[revTPSS] orthorhombic Ti3Sn, at 12 GPa: volume = 16.1 Å³/atom
[r²SCAN] TiMoGe (Pnma), at 2.5 GPa: volume = 15.6 Å³/atom
[LDA] MgRu2CoC (P4/mmm): volume = 11.8 Å³/atom
[r²SCAN+U] Ba2CuMgMn2F14 (P-1): volume = 13.2 Å³/atom
[r²SCAN] Y6CrO12 (R-3): volume = 13.1 Å³/atom
[AM05] trizirconium tetranitride (Zr3N4) (R-3m): volume = 12.0 Å³/atom; vs expt.: Zr3N4 (I-43d): volume 10.94 Å³/atom (diffraction)
[r²SCAN] CuZn2GaTe4 (I-42m): volume = 27.9 Å³/atom
[B3LYP] A15 Nb3Al (Pm-3n): volume = 17.7 Å³/atom
[r²SCAN] Ca2CdN (Cmcm): volume = 21.9 Å³/atom
[r²SCAN+rVV10] PtSe2 (P63/mmc): volume = 21.0 Å³/atom; vs expt.: PtSe2 (P-3m1): volume 20.18 Å³/atom (diffraction)
[PBEsol] Cd2SiS4 (I-42m): volume = 23.9 Å³/atom
[r²SCAN+D3] vanadium oxymonochloride (VOCl) (Pmmn): volume = 16.2 Å³/atom; vs expt.: volume 16.44 Å³/atom (diffraction)
[r²SCAN] PdGa2O5 (C2/m): volume = 11.3 Å³/atom
[r²SCAN] SrPdCd2 (Cmcm): volume = 24.1 Å³/atom
[r²SCAN+rVV10] C15H10BF2N3O2 (P-1): volume = 9.6 Å³/atom
[r²SCAN] K3Mg2H7 (I4/mmm): volume = 14.3 Å³/atom
[r²SCAN] ScTi2Pd9 (P4/mmm): volume = 15.1 Å³/atom
[PBEsol] La2Mn3ZnSn4 (P-4m2) (remark: not the ground state): volume = 22.3 Å³/atom
[vdW-DF-cx] CaAg2In (Fm-3m): volume = 20.8 Å³/atom
[PBEsol] SrLa2TiO6 (R-3): volume = 14.4 Å³/atom
[PBEsol] NaCuC2 (P4/mmm), -1% biaxial strain in the (110) plane: volume = 16.7 Å³/atom
[r²SCAN+rVV10] InSn2Sb (I-42d): volume = 35.2 Å³/atom
[r²SCAN+U] CaCdCoF6 (P-31c): volume = 13.8 Å³/atom
[PBEsol] Ba4ZrTa2RuO12 (R-3m): volume = 14.3 Å³/atom